DFT results

r²SCAN, with polar phonons by Feynman's polaron gives Sr2GaSbO6 (I4/m) an electron large-polaron effective mass of 0.400 m_e. LDA (VWN) predicts that MgZnSSe (P3m1) (at 3 GPa) has a harmonic average of the effective mass of holes over crystal directions of 0.500 m_e. r2SCAN gives SrCaTl₁₄ (P4mm) a mean atomic volume of 29.6 A^3/atom. r2SCAN predicts that TlSe-type TlInTe₂ (temperature: 300, carriers: electrons, doping: 19) has an electron mobility μ_e at 300 K along the second-highest-mobility axis (AMSET) of 78 cm²/Vs, an electrical conductivity σ calculated with AMSET for 10¹⁹ cm⁻³ electron doping at 300 K of 546 S/cm and a conduction-band deformation potential of 1.2 eV. r2SCAN predicts that RbNa₂Ag₃P₂ (R-3m) (temperature: 300) has a largest eigenvalue of κ_lat (r2SCAN, phonon BTE, T = 300 K) of 0.85 W/m·K, a lattice thermal conductivity along the least conductive direction at 300 K (BTE, r2SCAN) of 0.82 W/m·K, a r2SCAN Boltzmann-transport lattice thermal conductivity anisotropy (highest/lowest direction) at 300 K of 1.03, a Tr(κ_L)/3 of the isotopically pure material at 300 K (BTE, r2SCAN functional) of 0.83 W/m·K, a mean ratio of phonon line width to phonon frequency at 300 K (DFT-BTE, r2SCAN) of 4.7 % and a mean free path above which phonons carry half of the heat at 300 K (Boltzmann transport, r²SCAN) of 7.0 nm. PBEsol predicts that HfMo₃N₄ (P-6m2) has an elastic stiffness coefficient c33 of 543.5 GPa, an elastic stiffness coefficient c44 of 103.0 GPa, a Poisson's ratio (Hill) of 0.322, a longitudinal sound velocity v_l (polycrystalline) of 6.985 km s⁻¹, a transverse wave speed c_T in a polycrystalline solid of 3.582 km s⁻¹ and a Debye temperature derived from elastic moduli of 550.5 K. SCAN predicts that LiTlGe (F-43m) has a ΔE_f of -0.16 eV/atom. LDA gives YAl₃N₄ (Pmmm) (remark: doubtful: it includes the strain energy of another functional's geometry) a ΔE_f of -1.43 eV/atom. r²SCAN+rVV10 gives Cs₂MnCl₄F₂ (I4/mmm) a mass per unit volume of 3.52 g/cm³, a formation energy ΔE_cp relative to the most competing phases of 30 meV/atom and a cohesive energy (E_coh) of 3.57 eV/atom. PBEsol gives Ga (Cmce) (uniaxial strain ε = +1% along [100]) a mean atomic volume of 19.2 A^3/atom. Experimentally, unstrained Ga (Cmce) has a volume of 19.59 Å³/atom (diffraction). r2SCAN predicts that InSiTe₃ (R-3) has a computed Kane energy at the minimum direct band gap of 0.09 eV. r²SCAN+rVV10, from the optical spectrum predicts that Sc₆RhTe₂ (P-62m) has an intraband plasma frequency of 2.02 eV. r²SCAN+rVV10 predicts that LiSiBO₄ (R-3) has a ΔE_f of -2.56 eV/atom. r2SCAN predicts that Th₃Be₂Ge₃H (P-62m) has a mean atomic volume of 19.8 A^3/atom. PBEsol gives Zr₃TiN₄ (Pm-3m) a B_0 of 272 GPa. r2SCAN predicts that K2Cu2TiSe4 (P42/mcm) has a magnetization M of 0.00 μB per atom. r²SCAN+rVV10 gives Nb₂NS₂ (P-3m1) a mass per unit volume of 5.47 g/cm³, a formation energy ΔE_cp relative to the most competing phases of 90 meV/atom, a cohesive energy (E_coh) of 6.14 eV/atom and a N(E_F) of 0.33 per eV per atom. r²SCAN+rVV10 predicts that KPdH₂ (P4/mmm) has a maximum plasma frequency over all directions of 6.23 eV and a difference between the maximum and minimum plasma frequencies of 4.66 eV. r²SCAN+U gives Co₉O₁₀ (P-1) a mass per unit volume of 6.24 g/cm³. r²SCAN+U gives LaSc₂UO₆ (Pmc2₁) a maximum local magnetic moment of 2.39 μ_B, a J_s of 0.00 T and a min(E_non-FM) − E_FM of -8 meV per magnetic atom. r2SCAN gives NaBi(CO₃)₂ (R-3) a ΔE_f of -1.59 eV/atom. r²SCAN+U predicts that LaFeMoO₆ (P3) has a magnetization M of 0.00 μB per atom. PBEsol predicts that ZnGeO₃ (R-3c) has a mass per unit volume of 5.613 g/cm³, a lattice parameter a of 5.167 Å and a unit-cell edge length c of 14.28 Å. r2SCAN predicts that Li₂AgO₂ (P-4m2) has a mean atomic volume of 10.7 A^3/atom.